DFT results

Calculations on Na3Tl3NiBr8 in R-3m, no. 166 with r²SCAN+U+rVV10 shifted to the HSE06 gap yield a long-wavelength index of refraction of 1.92, a high-frequency dielectric constant of 3.68, a real part of the complex refractive index at 589 nm of 1.98, a Δn (long-wavelength limit) of 0.098, an optical birefringence at 589 nm of 0.112 and an Abbe no. of 21.

With r²SCAN with HSE06 band edges, we obtain for Ta on Na's site in NaTa3O8 in Ibam (in the growth that favours it most) (remark: further charges may be stable) a formation energy at the VBM for charge state +4 of -12.27 eV and a formation energy at the VBM for charge state +3 of -8.77 eV.

Calculations on Hf2Ti3Ir in R-3m, no. 166 with HSE06 yield a cell volume per atom of 18 Å3/atom.

Calculations on C10H16ClN2S4Sb in P-1, no. 2 with r²SCAN+rVV10 yield a conduction-band effective mass of 2.50 mₑ.

Calculations on LiVMoF6 in P-31c, no. 163 with r²SCAN+U yield an effective density of states at the valence band edge at 300 K of 7.3e+20 cm⁻³ and a separation of the two highest valence bands in the VBM spin channel of 0.00 eV.

With r2SCAN, we obtain for Sc7Sn3N2 in I4/mmm a stiffness coefficient c11 of 200 GPa, a stiffness coefficient c12 of 49.8 GPa, a stiffness coefficient c13 of 46.6 GPa, a stiffness coefficient c33 of 191 GPa, a stiffness coefficient c44 of 35.9 GPa and a stiffness coefficient c66 of 76.4 GPa.

Calculations on Li2In2Sn in P-3m1, no. 164 with r²SCAN+rVV10 yield a signed spin polarisation of the current (majority +, minority −) of 0.00 %, an rms group velocity of electrons at the Fermi energy of 10.52 10⁵ m/s, a lowest Drude plasma frequency in any crystal direction of 6.38 eV, a resistivity scaling figure of merit ρ_0 × λ of 12.7 10⁻¹⁶ Ω m², a best-axis ρλ product of 12.3 10⁻¹⁶ Ω m² and a ρ_0λ along the worst transport axis of 13.6 10⁻¹⁶ Ω m².

With r2SCAN, we obtain for Ge_Al (next to 4 Al, 4 Nb and 4 Ti) in Ti3NbMoAl3 in P4mm, no. 99 (1 of 12 replaced) a substitution energy E_sub of -0.5 eV.

With r²SCAN+U, we obtain for K4Ni3O6 in P1, no. 1 an energy above the convex hull of 1 meV per atom and a crystallographic density D_x of 3.37 g/cm^3.

With r2SCAN, we obtain for Mn2TiS4 in C2/m, no. 12 (temperature: 300 K) a median free path ℓ of the phonons that carry heat of 13 nm, a median speed of heat-carrying phonons of 2.9 km/s and a median phonon lifetime (heat-carrying modes) of 4.5 ps.

With HSE06 with spin–orbit coupling, we obtain for electrons in BiSbO3 in Pnnm a maximum PF/τ at 300 K of 8.7 ×10¹⁰ W/(m K² s), a maximum PF/τ at 600 K of 19 ×10¹⁰ W/(m K² s) and a maximum PF/τ at 900 K of 27 ×10¹⁰ W/(m K² s).

Calculations on Fr2Bi2O5 in P1, no. 1 with r2SCAN yield an energy above the convex hull of 5 meV per atom, a crystallographic density D_x of 7.27 g/cm^3 and a heat of formation with spin-orbit effects included of -1.195 eV/atom.

Calculations on NaCrP in P4/nmm, no. 129 with r²SCAN+rVV10 yield a maximum local magnetic moment of 2.71 Bohr magnetons, a saturation magnetisation μ_0M_s of 0.00 T, an absolute spin polarisation at the Fermi level of 0.00 % and an energy by which FM order is favored over the best competing order of -85 meV per magnetic atom.

With r2SCAN, we obtain for CaAu4As in F-43m, no. 216 a ħω_p of 3.39 eV, a r.m.s. Fermi speed of 4.87 ×10⁵ m/s and an electrical resistivity times electron MFP of 21.2 ×10⁻¹⁶ Ω m².

With r²SCAN+U, we obtain for CeVO4 in I41/amd a cell volume per atom of 15 Å3/atom. Experiment gives it a volume of 14.73 Å³/atom (diffraction).

Calculations on LiSn2As3 in Cc with r²SCAN+rVV10 yield a Li–As nearest-neighbor distance of 2.46 Å and a Sn–As nearest-neighbor distance of 2.56 Å.

Calculations on full-Heusler Co2CrIn with r2SCAN yield a d ln M/d ln V of 1.25 and a bulk modulus −V(∂P/∂V) of 127 GPa.

With r²SCAN+rVV10, we obtain for α-W (110) grown on orthorhombic Sr2PdO3 (001) a minimum interfacial distance of 1.95 Å and a potential step due to the interface dipole of 2.78 eV.

With r2SCAN, we obtain for the (10-11) surface of MnBe2 in P63/mmc (ending in half a plane of Mn over 2 Be) an E_vac − E_F of 4.5 eV.

Calculations on Sr_i in SrB2S4 in P21/c, no. 14 (under the most favorable growth conditions for the defect) with r²SCAN with HSE06 band edges (remark: further charges may be stable) yield an E_form (E_F at midgap) of 5.34 eV.

With r2SCAN, we obtain for LaMnOTe2 in C2/m, no. 12 (temperature: 300 K) a median speed of heat-carrying phonons along the lowest-κ direction of 1.1 km/s and a median τ of heat-carrying phonons along the direction of lowest κ of 10 ps.

Calculations on arsenic trisulfide (As2S3) in C2/m, no. 12 with GLLB-SC yield a computed E_g (direct) of 1.667 eV. In the lab, As2S3 (phase not stated) shows a smallest direct gap of 2.8 eV (single crystal, absorption).

Calculations on half-Heusler YNiBi in F-43m with r2SCAN yield a k²_max (thickness-shear mode) of 0.6 %, a largest effective transverse piezoelectric coefficient of a clamped film of 0.29 C/m² and a maximum harvesting FOM (e_31,f)²/(ε_0ε_r) of 0.4 GPa.

Calculations on Pm_La in LaBiO4 in C2/c, no. 15 with r²SCAN with HSE06 band edges (remark: 4f levels left out) yield a (4+/3+) defect level above the top of the valence band of 0.51 eV and a (4+/3+) defect level below the bottom of the conduction band of 1.94 eV.